First-principles data

At the r2SCAN+rVV10 level, LaThSb2 [R-3m] shows a mass density of 7.67 g/cm3, an energy above the convex hull of competing phases of -3 meV per atom, a cohesive energy Ec of 5.37 eV per atom and a DOS at the Fermi level of 0.47 per eV per atom.
According to G0W0 from r2SCAN, PbFCl-type calcium hydride chloride [P4/nmm] has a computed lowest direct G₀W₀ quasiparticle gap including SOC of 6.45 eV and a computed Eg,dir − Eg (G0W0+SOC) of 0.00 eV.
According to r²SCAN, Li14MgO8 [F-43m] has a mass density of 2.09 g/cm3, an energy above the convex hull of competing phases of 54 meV per atom and a cohesive energy Ec of 4.04 eV per atom.
According to r²SCAN, hcp cadmium (at 2 GPa) has a softest optical mode frequency at q = 0 (negative if unstable) of 43.33 cm⁻¹.
At the r2SCAN+rVV10 level, Cu2BeI4 [I4_1/a] shows a cell volume per atom of 32 Å³/atom.
At the r2SCAN+rVV10 level, Li8SeS3 [Pm-3m] shows a computed energy gap of 3.5 eV.
At the r²SCAN level, LaY2MnO [P4/mmm] shows a net spin moment of 0.0 μB per atom.
According to GGA-PBEsol, breithauptite (nickel antimonide) has an elastic constant C13 of 89.99 GPa, an elastic constant C33 of 199.6 GPa, an elastic constant C44 of 70.18 GPa, a ν_VRH of 0.309, a longitudinal sound speed in the polycrystalline material of 4.792 km s⁻¹ and a transverse sound velocity vt of the polycrystalline aggregate of 2.518 km s⁻¹.
At the r²SCAN level, NaNbMoB6 [R3m] shows a cell volume per atom of 9 Å³/atom.
According to GGA-PBEsol, BeZnS2 [P-4m2] has a cell volume per atom of 17 Å³/atom.
At the GW (G0W0 from PBE) level, ZnO [F-43m] (+1% biaxial strain in the (111) plane) shows a computed lowest direct bandgap of 1.759 eV. When unstrained ZnO (zinc blende, F-43m) is measured, the band gap is 3.27 eV.
According to r²SCAN, Li3Ti4O9 [Cm] has a mass density of 3.66 g/cm3, an energy above the convex hull of competing phases of 64 meV per atom, a cohesive energy Ec of 6.05 eV per atom and a DOS at the Fermi level of 0.26 per eV per atom.
According to r²SCAN, Li2TiWO6 [R3] has a net spin moment of 0.0 μB per atom.
At the DFT-LDA level, CdInGaTe4 [I-4] shows a harmonic mean of the directional hole effective masses of 0.156 mₑ, a VRH shear modulus G of 18.79 GPa, a Hill-averaged Young's modulus of 47.88 GPa, an elastic constant C11 of 51.42 GPa, an elastic constant C12 of 28.96 GPa and an elastic constant C13 of 26.91 GPa.
According to r²SCAN, CsRbSn2O3 [R-3m] (temperature: 300, carriers: holes, doping: 19) has an ion-clamped dielectric constant passed to AMSET of 4.3, an ε_static as supplied to AMSET of 9.1, an effective polar phonon energy of 28 meV and a longitudinal elastic constant cl (input to AMSET) of 54 GPa.
At the r²SCAN level, Sb4(AsO4)3(PO4) [P21/m] shows an average effective mass of the heavier carrier of 1.57 mₑ and an average effective mass m* of the heavier charge carrier relative to that of the lighter one of 1.25.
At the GGA-PBEsol level, yttrium nickel borocarbide [I4/mmm] (-1% biaxial strain in the (001) plane) shows a density of states N(E) averaged over approximately EF ± 0.2 eV of 0.487 states/eV per atom, a Drude ħω_p (rms average over x, y and z) of 4.656 eV, a ħω_p,ab of 4.751 eV, a c-axis Drude plasma frequency of 4.459 eV, a ρ0λ averaged over transport directions of 9.829 10⁻¹⁶ Ω m² and a basal-plane ρλ of 9.588 10⁻¹⁶ Ω m². In experiments on unstrained YNi2B2C (I4/mmm), the plasma energy is 4.25 eV (by reflectance and electron energy loss) and the plasma energy is 4.25 eV (reflectance and EELS).
According to r²SCAN, Cs4Mn5Fe3As8 [C222] has a largest local moment of 3.99 μB, a saturation magnetic polarisation Js of 0.00 T, a magnitude of the spin polarization at the Fermi level of 19 % and an energy advantage of parallel spin alignment over the best alternative arrangement of -341 meV per magnetic atom.
At the vdW-DF-cx level, Sm2(OH)3F3 [Pm] shows a mass density of 5.71 g/cm3 and an energy above the convex hull of competing phases of -3 meV per atom.
According to r²SCAN, CsKCrO4 [P3m1] has a mass density of 3.50 g/cm3, an energy above the convex hull of competing phases of 16 meV per atom and a cohesive energy Ec of 4.48 eV per atom.
According to DD-r2SCANH, KCl3 [P21] has a computed energy gap of 5.4 eV.
At the r²SCAN level, calcium metaborate(I) (remark: without LO-TO splitting) shows a highest optical phonon frequency at Γ of 1604 cm⁻¹.
At the r2SCAN+rVV10 level, Na3SrB5O10 [P-1] shows a lowest zone-centre optical mode frequency of 53 cm⁻¹ and a highest Γ-point phonon frequency including LO–TO splitting of 1526 cm⁻¹.
At the r2SCAN+rVV10 level, BaMgSiSe4 [Ama2] shows a mass density of 4.17 g/cm3, an energy above the convex hull of competing phases of 10 meV per atom and a cohesive energy Ec of 4.20 eV per atom.